DFT results

PBEsol run on WC-type niobium(III) nitride, P = 1.5 GPa (remark: doubtful) finished: phonon resistivity ρph perpendicular to c at T = 300 K = 26.76 micro-ohm cm, phonon contribution to the c-axis resistivity at 300 K = 38.03 micro-ohm cm, λep = 0.101, electronic MFP λe (T = 300 K) = 21.41 nm; vs lab value: NbN (Fm-3m) at ambient pressure: electron–phonon coupling constant = 0.906 (by McMillan's formula); NbN (phase not stated) at ambient pressure: resistivity = 58 μΩ cm; NbN (δ, cubic, B1 (rock-salt), Fm-3m) at ambient pressure: resistivity = 60 μΩ cm
r²SCAN run on rhombohedral lanthanum yttriate (space group R3̄c) finished: mean atomic volume = 15 A^3/atom